Computed values

Compound, Space group, Case, Functional, Calculated band gap [eV], measured
CdRbSe2Tl, C2/m, -, HSE06 hybrid DFT, 1.95, -
CdAl2B28, P1, -, r2SCAN meta-GGA, 0.89, -
rhombohedral BiI3, R-3, on the r2SCAN+rVV10 structure, PBEsol-1/2, 3.33, "optical gap = 2.06 eV (the lowest bright exciton, at 50 K, by optical reflectance, on a single crystal)"
PbIn2Cl4, Pbam, -, HSE06 hybrid DFT, 2.89, -
MoO6W, R3m, -, revPBE0, 4.35, -
spinel N4Sn3, -, -, r2SCANh, 1.69, "band gap = 1.6 eV (powder, soft X-ray absorption and emission spectroscopy)"
MoO6Te, R-3, -, HSE06 hybrid DFT, 2.88, -
KLi2P, Pmmn, -, HSE06 hybrid DFT, 1.69, -
Mn2NaO6Sb3, C2/m, -, HSE06 hybrid DFT, 0.00, -
BaBi2Li2, I4/mmm, -, r2SCAN+rVV10, 0.00, -
C3H4BN2Cl3, P-1, -, HSE06 hybrid DFT, 5.69, -
C22H24Se4, P-1, -, GW (G₀W₀@PBE), 3.01, -
Be2P3Pb2Sb, C2, -, r2SCAN meta-GGA, 0.00, -
C11H9AgClN3S, P-1, -, r2SCAN+rVV10, 2.92, -
Ca2CuF8, C2/m, "+3% (010) biaxial strain, out-of-plane dimension fixed", HSE06 hybrid DFT, 1.07, -
Ag2BaSe4Si, I-42m, -, HSE06 hybrid DFT, 1.22, band gap = 1.83 eV (tetragonal)
CaRaSe2, R-3m, -, HSE06 hybrid DFT, 2.80, -
CuAlO2, I-42d, -, HSE06 hybrid DFT, 1.55, -
Sb5Sc4Y, Immm, -, HSE06 hybrid DFT, 0.00, -
GeO6Pt2, C2/m, -, r2SCAN+rVV10, 1.88, -
YScAg6, C2/m, -, r2SCAN meta-GGA, 0.00, -
BaCdMoO6Sr, P21, -, HSE06 hybrid DFT, 3.79, -
Cd5S5SnTe, P3m1, -, optB88-vdW, 0.00, -
PbBr2, P42/mnm, -, DD-r2SCANH, 4.00, "PbBr2 (Pnma): band gap = 4.1 eV (8 K, two-photon excitation spectroscopy)"
PbC2NH8I2Br, P1, -, HSE06 hybrid DFT, 2.58, -
AsCoNi5, P4/mmm, -, HSE06 hybrid DFT, 0.00, -
Al3Ga4Y2, Cmce, -, r2SCAN meta-GGA, 0.00, -
CoRuScY, F-43m, -, r2SCAN meta-GGA, 0.00, -
In3Pd2Sr4, C2/m, -, r2SCAN meta-GGA, 0.00, -
Cu4LaMg2Sm, P-6m2, "+1% [0001] uniaxial strain, lateral dimensions fixed", HSE06 hybrid DFT, 0.00, -
Zr4Zn3In, P4/mmm, -, r2SCAN meta-GGA, 0.00, -
Rb3PbMg2Cl9, P-3m1, -, r2SCAN+rVV10, 4.55, -